At the r2SCAN level, Al4SiC4 (P63mc) shows a lowest optical phonon frequency at Γ (imaginary shown as negative) of 84.84 cm⁻¹.
At the PBEsol level, HfNb2 (Cmmm) (on the lattice of TaNb2) shows a lowest optical phonon frequency at Γ (imaginary shown as negative) of 78.36 cm⁻¹.
At the EAM (force field) level, Ta5W (C2/m, #12) shows a lowest optical phonon frequency at Γ (imaginary shown as negative) of 84.06 cm⁻¹.
At the HSE06 level, Ba2CuZn (R3m) (at 3 GPa) shows a lowest optical phonon frequency at Γ (imaginary shown as negative) of 43.30 cm⁻¹.
According to EAM (force field), Nb (Fddd) (-0.75% biaxial strain in the (010) plane) has a lowest optical phonon frequency at Γ (imaginary shown as negative) of 111.2 cm⁻¹.
According to HSE06, K6O2S (P-31m, #162) (at 6 GPa) has a lowest optical phonon frequency at Γ (imaginary shown as negative) of -105.9 cm⁻¹.
At the MACE-MPA-0 (machine-learned potential) level, MgCdZnSe3 (P3m1) shows a lowest optical phonon frequency at Γ (imaginary shown as negative) of 36.54 cm⁻¹.
At the LDA level, HfRh2Al (Fm-3m) shows a lowest optical phonon frequency at Γ (imaginary shown as negative) of 158.2 cm⁻¹.
According to r2SCAN, fluorite-type PtGa2 (+1% uniaxial strain along [001]) has a lowest optical phonon frequency at Γ (imaginary shown as negative) of 163.7 cm⁻¹, a basal-plane ρe-ph at 300 K of 11.26 μΩ cm, a ρc (phonon-limited, 300 K) of 10.73 μΩ cm, a λ of 0.703 and a mean free path le of conduction electrons at 300 K of 7.879 nm. Measurements on unstrained PtGa2 (Fm-3m) find a resistivity of 19.05 μΩ cm (single crystal, 293 K, four-probe).
At the PET-OMat-S+D3(BJ) (machine-learned potential) level, MgAgAlSe3 (Cm, #8) shows a lowest optical phonon frequency at Γ (imaginary shown as negative) of 31.72 cm⁻¹.
According to HSE06, Ga3Al2P2Sb3 (R3m, #160) has a lowest optical phonon frequency at Γ (imaginary shown as negative) of 38.78 cm⁻¹.
At the PBEsol level, SnGe3S2Se2 (R3m, #160) (-1% biaxial strain in the (0001) plane) shows a lowest optical phonon frequency at Γ (imaginary shown as negative) of 54.92 cm⁻¹.
According to r²SCAN+rVV10, HfSTe (P-6m2, #187) has a lowest optical phonon frequency at Γ (imaginary shown as negative) of 19.38 cm⁻¹.
At the r2SCAN level, Cd3Zn3SeTe5 (P3m1, #156) shows a lowest optical phonon frequency at Γ (imaginary shown as negative) of 20.38 cm⁻¹.
At the MACE-MPA-0 (machine-learned potential) level, FeRhCu2 (I-4m2, #119) shows a lowest optical phonon frequency at Γ (imaginary shown as negative) of 133.3 cm⁻¹.
According to AM05, SnMg3O4 (P-4m2, #115) has a lowest optical phonon frequency at Γ (imaginary shown as negative) of -104.8 cm⁻¹.
According to HSE06, CaPd3Ge (P4mm, #99) has a lowest optical phonon frequency at Γ (imaginary shown as negative) of 92.74 cm⁻¹.
At the r²SCAN+rVV10 level, SnC2N2S2 (P-1, #2) shows a lowest optical phonon frequency at Γ (imaginary shown as negative) of 41.01 cm⁻¹.
According to PBEsol, In5NAs3Sb (R3m, #160) (at 2 GPa) has a lowest optical phonon frequency at Γ (imaginary shown as negative) of 23.99 cm⁻¹.
According to PET-MAD-S 1.6 (machine-learned potential), Ga2GeS (I-42d, #122) has a lowest optical phonon frequency at Γ (imaginary shown as negative) of 68.18 cm⁻¹.
According to PET-MAD-S 1.6 (machine-learned potential), CaAl3Au4 (P4/mmm, #123) has a lowest optical phonon frequency at Γ (imaginary shown as negative) of -40.28 cm⁻¹.
According to MACE-MPA-0 (machine-learned potential), Ta2GaC MAX phase (P63/mmc) (+1.2% uniaxial strain along [1-100]) has a lowest optical phonon frequency at Γ (imaginary shown as negative) of 59.86 cm⁻¹.
According to PET-OMAD-S (machine-learned potential), Hg4SSeTe2 (P3m1, #156) (on the lattice of Cd4SSeTe2) has a lowest optical phonon frequency at Γ (imaginary shown as negative) of 10.45 cm⁻¹.
According to PBEsol, half-Heusler ScPtSb (-3% biaxial strain in the (110) plane) has a lowest optical phonon frequency at Γ (imaginary shown as negative) of 158.5 cm⁻¹, an average lattice thermal conductivity at 300 K of 15.57 W/m·K and a κl,avg (300 K, no isotope scattering) of 15.68 W/m·K.